Computed values

Calculations on gold bismuth telluride (Au3BiTe4) in C2/m, no. 12 with DFT (r2SCAN) (remark: without LO-TO splitting) yield a highest optical phonon frequency at Γ of 167 cm-1. With DFT (r2SCAN), we obtain for Ga3Na4Ge3O12I sodalite (remark: without LO-TO splitting) a highest optical phonon frequency at Γ of 891 cm-1. Calculations on Pd9AlIn2 intermetallic in Immm, no. 71 (+0.8% biaxial strain in the (001) plane) with DFT (PBEsol) (remark: without LO-TO splitting) yield a highest optical phonon frequency at Γ of 248 cm-1. Calculations on Ti3O5(OH)2 in C2/m with r2SCAN+rVV10 (remark: has imaginary modes; without LO-TO splitting) yield a highest optical phonon frequency at Γ of 3794 cm-1. With PET-MAD-S 1.6 (machine-learned potential), we obtain for HfTaMo4 intermetallic in Cmmm, no. 65 (remark: without LO-TO splitting) a highest optical phonon frequency at Γ of 261 cm-1. With r2SCAN+rVV10, we obtain for zirconium titanium selenide (Zr2TiSe6) in C2/m, no. 12 (remark: without LO-TO splitting) a highest optical phonon frequency at Γ of 274 cm-1. With MACE-MPA-0+D3(BJ) (machine-learned potential), we obtain for In2Na2OSe3 in C2, no. 5 (remark: without LO-TO splitting) a highest optical phonon frequency at Γ of 519 cm-1. With HISS, we obtain for YAgSSe in R3m, no. 160 (on the lattice of NaYSSe) (remark: without LO-TO splitting) a highest optical phonon frequency at Γ of 249 cm-1. With DFT (PBEsol), we obtain for beryllium zinc selenide (BeZn3Se4) in Pm, no. 6 (+1.6% biaxial strain in the (010) plane) (remark: without LO-TO splitting) a highest optical phonon frequency at Γ of 460 cm-1. Calculations on Ca2Li2SeTeF2 in P4mm with hybrid DFT (HSE06) (remark: without LO-TO splitting) yield a highest optical phonon frequency at Γ of 434 cm-1. With DFT (PBEsol), we obtain for Zn3Mg2S4Se in I-4m2, no. 119 (remark: without LO-TO splitting) a highest optical phonon frequency at Γ of 395 cm-1. Calculations on Ba2WInO6 in Fm-3m with DFT (PBEsol) (remark: without LO-TO splitting) yield a highest optical phonon frequency at Γ of 799 cm-1. With DFT (r2SCAN), we obtain for magnesium hafnium nitride (MgHfN2) in R-3m, no. 166 (remark: without LO-TO splitting) a highest optical phonon frequency at Γ of 668 cm-1. With SevenNet-l3i5 (machine-learned potential), we obtain for In4Tl2KRbTe4 in C2/m, no. 12 (on the lattice of RbKTl2Au4Te4) (remark: without LO-TO splitting) a highest optical phonon frequency at Γ of 159 cm-1. With DFT (PBEsol), we obtain for silver silicide (Ag2Si3) in P63/mmc, no. 194 (remark: without LO-TO splitting) a highest optical phonon frequency at Γ of 432 cm-1. With hybrid DFT (HSE06), we obtain for MnSn in P6/mmm (remark: doubtful; without LO-TO splitting) a highest optical phonon frequency at Γ of 243 cm-1. With MACE-MPA-0+D3(BJ) (machine-learned potential), we obtain for MgZn5Se6 in P3m1 (remark: without LO-TO splitting) a highest optical phonon frequency at Γ of 312 cm-1. With MACE-MPA-0 (machine-learned potential), we obtain for Sc2AgCuBa4O8 in I4/mmm, no. 139 (remark: without LO-TO splitting) a highest optical phonon frequency at Γ of 617 cm-1. With DFT (r2SCAN), we obtain for strontium zinc nitride (SrZn2N2) in P-3m1, no. 164 (remark: without LO-TO splitting) a highest optical phonon frequency at Γ of 472 cm-1. With DFT (PBEsol), we obtain for ScBiO3 in Cc (+3% biaxial strain in the (100) plane, other dimensions held) (remark: without LO-TO splitting) a highest optical phonon frequency at Γ of 614 cm-1. With DFT (r2SCAN), we obtain for In3AlAs4 in R3m (+2.4% uniaxial strain along [11-20], other dimensions held) (remark: without LO-TO splitting) a highest optical phonon frequency at Γ of 352 cm-1. Calculations on PdTa2Se2S4 in C2/m, no. 12 with r2SCAN+rVV10 (remark: without LO-TO splitting) yield a highest optical phonon frequency at Γ of 374 cm-1. Calculations on tetragonal KHF2 with DFT (PBE) (remark: without LO-TO splitting) yield a highest optical phonon frequency at Γ of 1419 cm-1. Measurements on KHF2 (I4/mcm) find a highest zone-centre phonon of 1450 cm⁻¹ (infrared absorption between 90 and 293 K). With CAM-B3LYP, we obtain for strontium calcium magnesium telluride (SrCaMgTe3) in C2/c, no. 15 (remark: without LO-TO splitting) a highest optical phonon frequency at Γ of 219 cm-1. With DFT (r2SCAN), we obtain for lanthanum ruthenium germanide (LaRu2Ge2) in I4/mmm, no. 139 (remark: without LO-TO splitting) a highest optical phonon frequency at Γ of 284 cm-1. With r2SCAN+rVV10, we obtain for molybdenum vanadium selenide (MoVSe4) in P-6m2, no. 187 (on the lattice of MoVS4) (remark: without LO-TO splitting) a highest optical phonon frequency at Γ of 387 cm-1. With r2SCAN+U, we obtain for vanadium molybdenum oxide (VMoO2) in Pc, no. 7 (remark: without LO-TO splitting) a highest optical phonon frequency at Γ of 651 cm-1. Calculations on TbRu2B2 in I4/mmm with PET-OMat-S (machine-learned potential) (remark: without LO-TO splitting) yield a highest optical phonon frequency at Γ of 571 cm-1. With SevenNet-l3i5 (machine-learned potential), we obtain for CdZnS2 in Pmn21 (on the lattice of HgZnS2) (remark: without LO-TO splitting) a highest optical phonon frequency at Γ of 290 cm-1. Calculations on strontium magnesium arsenide (Sr2MgAs2) in Cmc21, no. 36 with r2SCAN+rVV10 (remark: without LO-TO splitting) yield a highest optical phonon frequency at Γ of 286 cm-1. With DFT (PBEsol), we obtain for Al6MoO12 in R-3 (remark: without LO-TO splitting) a highest optical phonon frequency at Γ of 846 cm-1. With DFT (r2SCAN), we obtain for MgCr2SnO6 in R3 (on the lattice of MnCr2SnO6) (remark: without LO-TO splitting) a highest optical phonon frequency at Γ of 633 cm-1.